DFT results

With DFT-PBE, we obtain for Ta8V2O7 in I4/mmm a theoretical density of 12.67 g/cm3, a decomposition energy ΔEd (compound minus competing phases) of 16 meV atom⁻¹, a cohesive energy per atom of 7.39 eV atom⁻¹ and a density of states at the Fermi level of 0.43 per eV per atom.
Calculations on Ca2MgWO6 in Fm-3m with TASK (remark: doubtful) yield a me* of 1.20 m₀.
With an optimally tuned hybrid (PBE-based), we obtain for KSc(SO4)2 in C2/m an excess of the minimum direct energy gap over Eg as predicted by the optimally tuned hybrid of 0.00 eV, a tuned percentage of short-range HF exchange of 40.7 % and a second central moment of the Wannier function used in the tuning procedure of 3.00 Å².
With DFT (r2SCAN), we obtain for Y6Ni2In in Immm an E_form of -0.35 eV atom⁻¹.
With PBE+D3, we obtain for Ca2BiO2Br3 in Cmcm a me* of 0.65 m₀.
Experiment gives unstrained C (Fd-3m) a volume of 5.67 Å³/atom (diffraction). With DFT-PBE, we obtain for cubic diamond (carbon) ((001)-plane biaxial strain: -2%) an atomic volume of 5.5 Å^3/atom.
With DFT (r2SCAN), we obtain for CsLiMoO4 in F-43m a theoretical density of 3.34 g/cm3, a decomposition energy ΔEd (compound minus competing phases) of 7 meV atom⁻¹ and a cohesive energy per atom of 5.07 eV atom⁻¹.
Calculations on InAlP2 in P-4m2 with DFT-PBE yield an atomic volume of 23.4 Å^3/atom.
Calculations on ScGaB2O6 in C2/c with DFT (r2SCAN) yield an atomic volume of 8.4 Å^3/atom.
Calculations on RbCuCl3 (rubidium copper trichloride) in Pbcn with DFT (r2SCAN) yield a theoretical density of 3.27 g/cm3, a decomposition energy ΔEd (compound minus competing phases) of -5 meV atom⁻¹ and a cohesive energy per atom of 3.08 eV atom⁻¹.
Calculations on BaMgCl4 in Pnna with r²SCAN+rVV10 yield a theoretical density of 2.91 g/cm3, a decomposition energy ΔEd (compound minus competing phases) of 56 meV atom⁻¹ and a cohesive energy per atom of 4.12 eV atom⁻¹.
Calculations on Ba2HgP2 in P4/mbm with DFT (r2SCAN) yield an atomic volume of 29.9 Å^3/atom.